{"formula": "K3ScBr6", "sg": "P21/c, monoclinic", "xc": "r2SCAN + spin-orbit coupling", "valence-band spin-splitting energy [meV]": 0.00, "k-linear spin-splitting coefficient of the valence band [eV Å]": 0.00, "conduction band spin-splitting energy [meV]": 0.00, "spin-splitting coefficient αCB [eV Å]": 0.00}
{"formula": "VMoP2", "sg": "P-3m1, trigonal", "xc": "r²SCAN", "cell volume per atom [Å³ per atom]": 14}
{"formula": "HfOHI", "sg": "R-3m, rhombohedral", "xc": "MACE-MPA-0+D3(BJ) (machine-learned potential)", "formation enthalpy [eV/atom]": -1.8}
{"formula": "lutetium niobate", "sg": "P2/c, monoclinic", "case": "substitutional Mg impurity at the Lu site, in the growth environment that most promotes this defect", "xc": "r2SCAN with HSE06 band edges", "remark": "further charges may be stable", "formation energy (charge +2, Fermi level at VBM) [eV]": 1.09, "formation energy (charge +1, Fermi level at VBM) [eV]": 2.25, "formation energy (charge 0, Fermi level at VBM) [eV]": 2.42, "formation energy (charge -1, Fermi level at VBM) [eV]": 3.17}
{"formula": "MoS2", "sg": "P-6m2", "xc": "r2SCANh", "calculated minimum direct band gap [eV]": 2.260, "50th-percentile optical transition energy [eV]": 4.836}
{"formula": "Y2CuS4", "sg": "P21/m", "xc": "r²SCAN", "calculated band gap [eV]": 0.0}
{"formula": "ordered Cd0.5Hg0.5S0.5Te0.5", "sg": "P3m1, trigonal", "case": "biaxial ε∥ = +1.5%, (11-20) plane", "xc": "r²SCAN", "remark": "without LO-TO splitting", "highest-frequency Γ mode without LO–TO splitting [cm^-1]": 229}
{"formula": "ordered BaCu2Te1.25Se0.75", "sg": "Pm, monoclinic", "xc": "r²SCAN", "remark": "doubtful: it includes the strain energy of another functional's geometry", "ΔH_mix relative to BaCu2Te2 (Pnma) and BaCu2Se2 (Pnma) [meV/atom]": 6.307}
{"formula": "Cs3VSe4", "sg": "Pnma, orthorhombic", "xc": "r²SCAN", "net magnetic moment μ [μB per atom]": 0.0}
{"formula": "ordered Sr0.5Ca0.5P", "sg": "P-62m, hexagonal", "case": "substitutional O impurity at the P site, 2e (0, 0, 0.19), under optimal growth conditions for forming this defect", "xc": "r2SCAN+rVV10 with HSE06 band edges", "formation energy (charge +1, Fermi level at VBM) [eV]": 2.70, "formation energy (charge 0, Fermi level at VBM) [eV]": 2.17, "formation energy (charge -1, Fermi level at VBM) [eV]": 2.24}
{"formula": "Cu2HgO4", "sg": "I41/a, tetragonal", "case": "temperature: 300 K", "xc": "r²SCAN", "κph ∥ a [W/m-K]": 4.8, "b-direction phonon thermal conductivity kph [W/m-K]": 4.8, "c-axis phonon thermal conductivity kph [W/m-K]": 6.6}
{"formula": "KTaI3Cl3", "sg": "R3m, rhombohedral", "xc": "r2SCAN + spin-orbit coupling", "valence-band spin-splitting energy [meV]": 0.00, "k-linear spin-splitting coefficient of the valence band [eV Å]": 0.07, "conduction band spin-splitting energy [meV]": 0.00, "spin-splitting coefficient αCB [eV Å]": 0.07}
{"formula": "alpha-gallium orthophosphate", "sg": "P3121, trigonal", "experiment": "electronic permittivity 2.57 (optical), refractive index 1.603 (quartz type, at 589 nm)", "xc": "r²SCAN", "high-frequency relative permittivity": 2.60, "ionic contribution to the dielectric constant": 2.96, "refractive index (RI)": 1.61, "birefringence δ": 0.018, "reflectivity below the band gap": 0.055, "electronic polarizability αe [Å³ per formula unit]": 6.39}
{"formula": "a-Ta–B (68 at.% Ta and 32 at.% B)", "xc": "r²SCAN", "remark": "a learned potential made the glass; this method failed its lab check", "total thermal conductivity κ_tot at 100 K [W/m-K]": 1.76, "total thermal conductivity κ_tot at 150 K [W/m-K]": 2.48, "total thermal conductivity κ_tot at 200 K [W/m-K]": 3.17, "total thermal conductivity κ_tot at 250 K [W/m-K]": 3.85, "total thermal conductivity κ_tot at 400 K [W/m-K]": 5.89, "total thermal conductivity κ_tot at 500 K [W/m-K]": 7.26}
{"formula": "BaCaSnSb2", "sg": "Cmc21", "case": "at 300 K", "xc": "r2SCAN+rVV10", "median free path of the heat carriers [nm]": 14, "median heat-carrier speed [km s⁻¹]": 1.5, "median lifetime of heat-carrying phonons [ps]": 8.4}
{"formula": "HfRu(110) on a RbLaS2(10-14) substrate", "xc": "r2SCAN+rVV10", "shortest film–substrate distance [Å]": 2.61, "interface dipole potential step ΔV [eV]": 2.11}